cobalt metastannate (No. 161) / r2SCAN / net magnetic moment μ: 0.0 μ_B/atom
AlGe₂Sc₃Ti₂ (No. 63) / PBE / net magnetic moment μ: 0.1 μ_B/atom
CLa₃Sn₃Th₂ (No. 193) / r2SCAN+rVV10 / net magnetic moment μ: 0.0 μ_B/atom
CaTa2O6 (P42/mnm) / PBE / net magnetic moment μ: 0.0 μ_B/atom
Cl₄SSr₃ (No. 186) / r2SCAN / net magnetic moment μ: 0.0 μ_B/atom
MgN₂Zr (No. 141) / r2SCAN / net magnetic moment μ: 0.0 μ_B/atom
BaFeO₃ (No. 160) / r2SCAN / net magnetic moment μ: 0.3 μ_B/atom; vs expt.: BaFeO3 (cubic perovskite, Pm-3m): saturation moment per atom 0.7 μB (powder, in a saturating field, magnetisation)
Na2Pb2O5 (Cmcm) / r2SCAN / net magnetic moment μ: 0.0 μ_B/atom
FeOsSi₂ (No. 225) / r2SCAN / net magnetic moment μ: 0.0 μ_B/atom
AgCl₆Cs₂I (No. 139) / r2SCAN+rVV10 / net magnetic moment μ: 0.0 μ_B/atom
Li4Nb3Mn3Te2O16 (Cm) / r2SCAN (remark: not the ground state) / net magnetic moment μ: 0.5 μ_B/atom
Fe2GeN3 (Imm2) / r2SCAN / net magnetic moment μ: 0.0 μ_B/atom
MnScO3 (R-3) / r2SCAN+U (remark: the magnetic order is undecided) / net magnetic moment μ: 0.8 μ_B/atom
BaMgO₆SrW (No. 216) / r2SCAN / net magnetic moment μ: 0.0 μ_B/atom
As₂K₃Nb (No. 72) / r2SCAN / net magnetic moment μ: 0.0 μ_B/atom
beryllium titanate (No. 26) / r2SCAN / net magnetic moment μ: 0.0 μ_B/atom
BaLi₄S₃ (No. 121) / r2SCANh / net magnetic moment μ: 0.0 μ_B/atom
Mg3GeSe4 (I4/mmm) / r2SCAN+rVV10 / net magnetic moment μ: 0.0 μ_B/atom
MoSeTe₃W (No. 6) / HSE06 / net magnetic moment μ: 0.0 μ_B/atom
Mn₂ThZn₂ (No. 139) / r2SCAN / net magnetic moment μ: 0.0 μ_B/atom
Ca₇O₁₈Sb₂Zr₃ (No. 1) / r2SCANh / net magnetic moment μ: 0.0 μ_B/atom
Fe₅NiO₈ (No. 166) / r2SCAN / net magnetic moment μ: 0.4 μ_B/atom
EuO₄Sr₃ (No. 65) / r2SCAN / net magnetic moment μ: 0.9 μ_B/atom
MgRhGe (Pnma) / r2SCAN / net magnetic moment μ: 0.0 μ_B/atom